DFT results

white tin (Sn) (ε_biax = +1.5% in the (001) plane) was studied in r2SCAN, where its basal-plane ρλ equals 8.286 10⁻¹⁶ Ω m², its (ρλ)_c equals 9.872 10⁻¹⁶ Ω m², its strain energy Es equals 3.414 meV per atom and its average in-plane normal stress (+ tensile, − compressive) equals 1.360 GPa.
DyBi3O6 in R-3 was studied in HSE06 (remark: 4f levels left out), where its calculated band-gap energy equals 3.48 eV.
Cl4CrRb2 in I4/mmm was studied in r2SCAN+rVV10, where its maximum atomic magnetic moment μ_max equals 3.35 Bohr magnetons, its μ0M equals 0.00 T and its energy advantage of parallel spin alignment over the best alternative arrangement equals 0.0 meV per magnetic atom. Experiment gives it an ordered moment of 3.8 μB (K2NiF4 type, for Cr, 4.3 K, neutron scattering). Experiment gives Cl4CrRb2 (phase not stated) a saturation magnetisation of 0.227 T.
Bi2Se5Sn2 in C2/m was studied in r2SCAN+rVV10, where its calculated band-gap energy equals 0.26 eV.
Within r2SCAN, Al2O8Si2Sr in P-3 is found to have a magnetization M of 0.00 μB per atom.
Within LDA, Heusler InNi2Zr is found to have a cell volume per atom of 14.6 Å³ per atom.
bunsenite (NiO) was studied in r2SCAN+U, where its μ0M equals 0.00 T and its energy advantage of parallel spin alignment over the best alternative arrangement equals -110 meV per magnetic atom.
As3CuMn2Sr2 in P6_3/mmc was studied in r2SCAN, where its enthalpy of formation equals -0.93 eV/atom.
Within r2SCAN, ThPtAu in P-6m2 is found to have a cell volume per atom of 22.3 Å³ per atom.
C6TiW5 in R-3m was studied in r2SCAN, where its enthalpy of formation equals -0.27 eV/atom.
Within r2SCAN, CTc3U in Pm-3m is found to have a volumetric mass density of 12.63 g cm⁻³, a ΔE vs. competing phases of -49 meV per atom, a cohesive energy of 6.59 eV/atom and a DOS at the Fermi level of 0.51 per eV per atom.
Within a learned potential, on a structure that the potential relaxed and DFT didn't, GePd6Y2 in Fm-3m is found to have a V_MLIP (MLIP-relaxed geometry, not DFT-relaxed) of 17.68 Å³ per atom, a MLIP formation energy (MLIP-relaxed structure, no DFT relaxation) of -0.843 eV/atom and a MLIP energy above competing phases (MLIP-relaxed structure, no DFT relaxation) of 69 meV per atom.
Within r2SCAN, H2Pd2RhSc in I4/mmm is found to have an electron-phonon resistivity at 300 K of 27.9 μΩ·cm.
AlB2-type B2V was studied in PET-OMAD-S (machine-learned potential) (remark: without LO-TO splitting), where its maximum zone-center phonon frequency (no LO-TO splitting) equals 932 cm^-1.
Within r2SCAN+U, Mn2NiO6V in P1 is found to have a cell volume per atom of 10.0 Å³ per atom.
HfMo3N4 in P-6m2 was studied in PET-MAD-S 1.6 (machine-learned potential), where its wavenumber of the lowest-lying optical phonon at the Brillouin zone centre (negative if imaginary) equals 96.22 cm^-1.
P2Ti in P6/mmm was studied in PBEsol, where its DOS within ~0.2 eV of EF equals 0.771 states/eV per atom and its average electron speed at the Fermi level equals 5.104 10⁵ m/s.
Ti2RuCu in P4/mmm was studied in SevenNet-l3i5 (machine-learned potential), where its wavenumber of the lowest-lying optical phonon at the Brillouin zone centre (negative if imaginary) equals 125.4 cm^-1.
Within PBE, B2Ru3Th in P6/mmm is found to have an enthalpy of formation of -0.50 eV/atom.
Within PBEsol, TiGe3 in I4/mmm is found to have an enthalpy of formation of -0.13 eV/atom.
Within r2SCAN+rVV10, BaO7U2 in I4/mmm is found to have a modulus of elasticity in shear of 39 GPa and an elastic modulus (E) of 100 GPa.
Within PBEsol, rock-salt NTi (under 10 GPa pressure) is found to have a cell volume per atom of 9.0 Å³ per atom. Experimentally, NTi (Fm-3m) at ambient pressure has a volume of 9.51 Å³/atom (diffraction).
Within PET-OMAD-S (machine-learned potential), ordered Mg2Si0.5Ge0.5 in P4/mmm is found to have a cell volume per atom of 21.2 Å³ per atom.
Within PBEsol, LaPbTe2 in P4/mmm is found to have a DOS within ~0.4 eV of EF of 0.567 states/eV per atom, an ω_max(Γ) of the simulation cell of 144.2 cm^-1 and an enthalpy of mixing ΔH_mix from the Fm-3m end members LaTe and PbTe of 49.20 meV per atom.
BeF4Sr in I4_1/a was studied in r2SCAN0, where its cell volume per atom equals 12.1 Å³ per atom.
BeFeN2 in Pna21 was studied in r2SCAN, where its volumetric mass density equals 4.37 g cm⁻³, its ΔE vs. competing phases equals 215 meV per atom, its cohesive energy equals 4.87 eV/atom and its DOS at the Fermi level equals 0.32 per eV per atom.
tetragonal AgCl2Cs was studied in DD-r2SCANH with spin-orbit coupling, where its DD-r²SCANH Eg(min. direct) − Eg(fundamental) equals 0.36 eV.
Within optB88-vdW, a sheet of WS2 (two layers, turned 180°, S over S) is found to have an interlayer binding energy Eb of the two sheets of 0.312 J/m2.
Within isotropic Eliashberg theory in PBEsol, NaPd2Sb in Fm-3m is found to have a Tc (isotropic Migdal–Eliashberg) of 1.7 K.
Within MACE-MPA-0 (machine-learned potential), AlAsGa2P2 in P3m1 is found to have a wavenumber of the lowest-lying optical phonon at the Brillouin zone centre (negative if imaginary) of 72.98 cm^-1.
Ag3CsTe2 in P-3m1 was studied in r2SCAN, where its magnetization M equals 0.00 μB per atom.
La2O6W in Ccce was studied in PBEsol (remark: doubtful), where its directionally averaged hole effective mass (harmonic mean) equals 1.909 m_e.